DFT results

Fe1 Ni1 Si2 (P4/mmm, no. 123) by r2SCAN => lowest optical phonon at the zone centre (negative if imaginary) 167.8 cm⁻¹
Cl2 Fe2 O1 S2 Sr2 (I4/mmm, no. 139), -2% uniaxial deformation along [001] by PBEsol => lowest optical phonon at the zone centre (negative if imaginary) -47.48 cm⁻¹
Al1 As3 Ga2 (P3m1, no. 156), (0001) biaxial strain, ε = +1.2% by HSE06 => lowest optical phonon at the zone centre (negative if imaginary) 40.92 cm⁻¹
3R-MoS2 (R3m, no. 160), at 2 GPa by PET-MAD-S 1.6+D3(BJ) (machine-learned potential) => lowest optical phonon at the zone centre (negative if imaginary) 266.9 cm⁻¹
Mo2 Ti1 (Cmme, no. 67) by PBEsol => lowest optical phonon at the zone centre (negative if imaginary) 44.18 cm⁻¹
GaAsSSe3 (P1) by PBE0 => lowest optical phonon at the zone centre (negative if imaginary) 49.90 cm⁻¹
Mg1 O1 (P3m1, no. 156), shear strain of +3.6% between the [1-100] and [11-20] directions by r2SCAN => lowest optical phonon at the zone centre (negative if imaginary) 83.57 cm⁻¹, mean electronic relative permittivity 2.833, long-wavelength refractive index (mean over directions) 1.683 [experiment: unstrained Mg1 O1 (Fm-3m): refractive index = 1.74 (mean index); unstrained Mg1 O1 (rocksalt, Fm-3m): electronic permittivity = 2.95 (single crystal, 295 K, infrared reflectance)]
Cu1 P1 S3 (P42/mnm, no. 136) by r²SCAN+D4 => lowest optical phonon at the zone centre (negative if imaginary) 43.48 cm⁻¹, mean electronic relative permittivity 6.671, long-wavelength refractive index (mean over directions) 2.583